DFT results

At the r2SCAN+rVV10 level, a cubic C(100)/orthorhombic AlInN$_{2}$(100) [wurtzite (11-20)] junction shows an interfacial work of separation of 4.39 J m⁻² and a shortest interatomic distance across the interface of 1.30 angstrom.
According to r2SCAN+U shifted to the HSE06 gap, Co$_{3}$FeP$_{4}$O$_{16}$ [#6] has a static refractive index n(0) of 1.97, an ion-clamped dielectric constant of 3.87, a refractive index at 589 nm of 2.10, a birefringence Δn at long wavelengths of 0.270, a refractive-index anisotropy at 589 nm of 0.389 and an Abbe number of 7.1.
According to r2SCAN+rVV10, In$_{3}$B$_{4}$N$_{4}$P$_{3}$ [#160] has an average DOS within approximately ±0.4 eV of the Fermi level of 0.118 states/eV per atom.
At the DFT-r2SCAN level, CuNiRhSc [#216] shows a volume of 13.8 Å³ per atom.
At the DFT-r2SCAN level, Pt$_{3}$Nb$_{2}$S$_{8}$ [#55] shows an atomisation energy per atom including spin-orbit effects of 4.84 eV per atom.
According to DFT-r2SCAN, HoOF [#166] has a mean net atomic charge of Ho from Bader analysis of 2.25 e, a mean net atomic charge of O from Bader analysis of -1.41 e and a mean net atomic charge of F from Bader analysis of -0.84 e.
At the r2SCANh+SOC level, Se substituting for O in scheelite-type LuVO4 [I41/a] (6.25% Se) shows a computed largest spacing between adjacent energy levels near the Fermi level of 2.058 eV and a computed ε(lowest unoccupied) − ε(highest occupied) of 2.058 eV. Measurements on undoped LuVO4 (I41/amd) find a band gap of 3.8 eV (single crystal).
At the DFT-PBEsol level, TaTi$_{2}$Sb(110) [#123] (7.3-Å-thick slab) shows a work function of 4.29 eV.
At the DFT-r2SCAN level, NpK$_{3}$Cs$_{2}$O$_{6}$ [#12] shows a volume of 21.0 Å³ per atom.
According to DFT-r2SCAN, GaPt$_{3}$Ca$_{2}$Ge$_{4}$ [#115] has an energy width ΔE of the hyperbolic window of 0.00 eV and a mean imaginary part of the interband dielectric function from 800 to 2500 nm of 31.
According to DFT-r2SCAN, the (101) surface of Hg2Cd [I4/mmm] (ending in Cd over Hg) has a work function of 3.98 eV.
At the SevenNet-l3i5 (machine-learned potential) level, InCo$_{2}$Ti [#225] shows a lowest Γ-point phonon frequency excluding acoustic modes (imaginary reported as negative) of 89.96 cm⁻¹.
At the DFT-r2SCAN level, TiHf$_{2}$SiO$_{8}$ [#119] (under 6 GPa) shows a lowest Γ-point phonon frequency excluding acoustic modes (imaginary reported as negative) of 92.13 cm⁻¹, an average κ$_{L}$ at 300 K of 5.665 W m-1 K-1, a basal-plane (⊥ c) lattice thermal conductivity at T = 300 K of 5.670 W m-1 K-1, a κ$_{ph}$ ∥ c at 300 K of 5.655 W m-1 K-1 and a directionally averaged lattice thermal conductivity at 300 K without isotope scattering of 5.679 W m-1 K-1.
At the r2SCAN+rVV10 level, a tetragonal CuAl$_{2}$(101)/tetragonal K$_{2}$HgO$_{2}$(001) junction (remark: this method failed a lab check: work of separation) shows an interfacial work of separation of 0.308 J m⁻².
According to DFT-r2SCAN, Ni$_{9}$Tc$_{7}$ [#139] has a mass density of 10.37 g/cm3, an energy above the lowest-energy combination of other phases of 129 meV atom⁻¹, an E$_{coh}$ of 5.30 eV per atom and a DOS(E$_{F}$) of 0.99 per eV per atom.
According to DFT-r2SCAN, CaGeSe$_{2}$ [#26] has an electron effective mass along the b axis of 0.19 m0, an electron effective mass along a of 0.34 m0 and an electron m* (∥ c) of 0.46 m0.
According to r2SCAN+rVV10, NpPb$_{2}$Tl$_{3}$Te$_{6}$ [#12] has a ΔE$_{hull}$ of 55 meV atom⁻¹, an E$_{coh}$ of 3.32 eV per atom, a mass density of 8.11 g/cm3 and a formation energy per atom including spin-orbit coupling of -0.496 eV per atom.
According to r2SCAN+rVV10, GdSb [#225] has a volume of 30.3 Å³ per atom. Experiment gives it a volume of 30.04 Å³/atom (diffraction).
At the HSE06 with spin–orbit coupling level, holes in Zn$_{2}$TeSe [#160] shows a Seebeck coefficient (1e+18 cm⁻³ doping, 900 K) of 554 μV K⁻¹, a Seebeck coefficient (1e+19 cm⁻³ doping, 900 K) of 358 μV K⁻¹, a Seebeck coefficient (1e+20 cm⁻³ doping, 900 K) of 183 μV K⁻¹ and a Seebeck coefficient (1e+21 cm⁻³ doping, 900 K) of 70 μV K⁻¹.
According to DFT-r2SCAN, Al$_{5}$CuPdLa [#44] has a second-order elastic constant C$_{11}$ of 172 GPa, a second-order elastic constant C$_{12}$ of 69.5 GPa, a second-order elastic constant C$_{13}$ of 50.0 GPa, a second-order elastic constant C$_{22}$ of 182 GPa, a second-order elastic constant C$_{23}$ of 63.9 GPa and a second-order elastic constant C$_{33}$ of 175 GPa.
According to DFT-r2SCAN, Na2Al2Si3O10·2H2O [Fdd2] has a K$_{0}$ of 54 GPa. Measurements on it find a bulk modulus of 48.9 GPa (natrolite, single crystal, 298 K, adiabatic).
According to r2SCAN+rVV10 with HSE06 band edges, monoclinic InTaO$_{4}$(010) contacted by W(100) (Im$\bar{3}$m) (remark: this method failed a lab check: a barrier's change between two metals on one substrate) has an n-type Schottky barrier height of 0.94 eV and a p-type Schottky barrier height of 4.42 eV.
At the DFT-HSE06 level, In$_{2}$Ag$_{2}$MgLa [#164] (with the lattice vectors of SrMgAg$_{2}$In$_{2}$) shows an average DOS within approximately ±0.2 eV of the Fermi level of 0.531 states/eV per atom.
At the DFT-HSE06 level, HfGe$_{2}$O$_{6}$ [#162] shows a computed smallest direct gap of 6.05 eV.
According to DFT-r2SCAN, Gd$_{2}$CaO$_{4}$ [#62] (for T = 300 K) has a cubic force at classical thermal amplitudes (% of harmonic) of 14, a four-phonon scattering as a percentage of all scattering of heat-carrying phonons of 11 and a Wigner coherence term as a percentage of total κ$_{L}$ of 21.
At the r2SCAN+rVV10 and r2SCAN level, TeSe$_{2}$ [#1] (remark: signs depend on the cell's orientation) shows a piezoelectric coefficient e21 of 0.10 C/m2, a piezoelectric coefficient e22 of 0.02 C/m2, a piezoelectric coefficient e23 of -0.11 C/m2, a piezoelectric coefficient e24 of -0.12 C/m2, a piezoelectric coefficient e25 of 0.01 C/m2 and a piezoelectric coefficient e26 of 0.06 C/m2.
At the r2SCAN with HSE06 band edges level, Mg$_\text{Al}$ in AlInZnO$_{4}$ [#63] (defect formation energy minimized over growth conditions) (remark: further charges may be stable) shows a formation energy E$_{f}$ of the defect with charge 0 for a Fermi level at the top of the valence band of 1.31 eV and a formation energy E$_{f}$ of the defect with charge -1 for a Fermi level at the top of the valence band of 2.71 eV.
At the DFT-r2SCAN level, AlIr$_{6}$Ti$_{5}$ [#71] shows a Ti 3d PDOS per atom integrated over occupied states of 2.8, a centroid of the occupied Ti 3d PDOS (E$_{F}$ = 0) of -2.71 eV, an Ir 5d PDOS per atom integrated over occupied states of 8.0, a centroid of the occupied Ir 5d PDOS (E$_{F}$ = 0) of -3.46 eV, an Al 3p PDOS per atom integrated over occupied states of 2.5 and a centroid of the occupied Al 3p PDOS (E$_{F}$ = 0) of -4.32 eV.
At the r2SCAN+rVV10 level, the (100) surface of SrBi3 [Pm-3m] (ending in SrBi over 2 Bi) shows a work function of 3.32 eV.
At the HSE03 level, Al$_{2}$YInN$_{4}$ [#156] shows a computed band gap E$_{g}$ of 2.21 eV.
According to r2SCAN+rVV10, BiZr [#129] has a Zr 4d PDOS per atom integrated over occupied states of 3.1, a centroid of the occupied Zr 4d PDOS (E$_{F}$ = 0) of -1.84 eV, a Bi 6s PDOS per atom integrated over occupied states of 1.7, a centroid of the occupied Bi 6s PDOS (E$_{F}$ = 0) of -11.13 eV, a Bi 6p PDOS per atom integrated over occupied states of 3.5 and a centroid of the occupied Bi 6p PDOS (E$_{F}$ = 0) of -2.86 eV.
According to r2SCAN+rVV10 with HSE06 band edges, SiC(110) (F$\bar{4}$3m) contacted by cubic Al(100) (remark: this method failed a lab check: a barrier's change between two metals on one substrate) has an n-type Schottky barrier height of 0.490 eV and a p-type Schottky barrier height of 1.73 eV. As measured, Al on SiC has a Schottky barrier for electrons of 1.3 eV (300 K, n-type, highest reported value). As measured, Al on SiC (6H) has a Schottky barrier for holes of 1.71 eV (p-type, I-V).